Computed values

1. PbBaO2 (Pmc21, No. 26): SevenNet-l3i5+D3(BJ) (machine-learned potential) average volume per atom 20.2 A^3/atom
2. Ge2S3H2 (R-3, No. 148), at 6 GPa: HSE06+D3 average volume per atom 16.6 A^3/atom
3. Ba3Li2NaH9 (P-3m1, No. 164): DFT-r2SCAN average volume per atom 13.5 A^3/atom
4. tetragonal YC2 (I4/mmm, No. 139): r²SCAN-L average volume per atom 13.8 A^3/atom; vs experiment: volume = 13.95 Å³/atom (diffraction)
5. Ta4RhNi (I422): optB86b-vdW average volume per atom 16.2 A^3/atom
6. Sn2PdTi6 (P-62m, No. 189): DFT-r2SCAN average volume per atom 18.2 A^3/atom
7. GaSb (Fm-3m): DFT-PBEsol average volume per atom 23.1 A^3/atom
8. C10H6N2O4 (P-1, No. 2), at 1.5 GPa: rVV10 average volume per atom 9.1 A^3/atom; vs experiment: C10H6N2O4 (P-1) at ambient pressure: volume = 10.78 Å³/atom (diffraction)
9. IrRh2Mg3Y3 (P-62m, No. 189): DFT-r2SCAN average volume per atom 20.6 A^3/atom
10. CsMgP (P4/nmm): DFT-r2SCAN average volume per atom 29.3 A^3/atom
11. Y5ZrBi6 (C2/m): r²SCAN+rVV10 average volume per atom 30.2 A^3/atom
12. Li2NbP2O8 (Pnnm, No. 58): DFT-r2SCAN average volume per atom 12.6 A^3/atom
13. κ-Ga2O3 (Pna21): DFT-PBEsol average volume per atom 10.2 A^3/atom; vs experiment: Ga2O3 (C2/m): volume = 10.44 Å³/atom (273 K, diffraction)
14. BP (P63/mmc, No. 194), at 2 GPa: r²SCAN+rVV10 average volume per atom 10.1 A^3/atom; vs experiment: BP (F-43m) at ambient pressure: volume = 11.68 Å³/atom (diffraction)
15. KEuPd4 (F-43m): DFT-r2SCAN average volume per atom 19.6 A^3/atom
16. Pt4ZrHf2Sb4 (I-42m, No. 121): DFT-r2SCAN average volume per atom 23.0 A^3/atom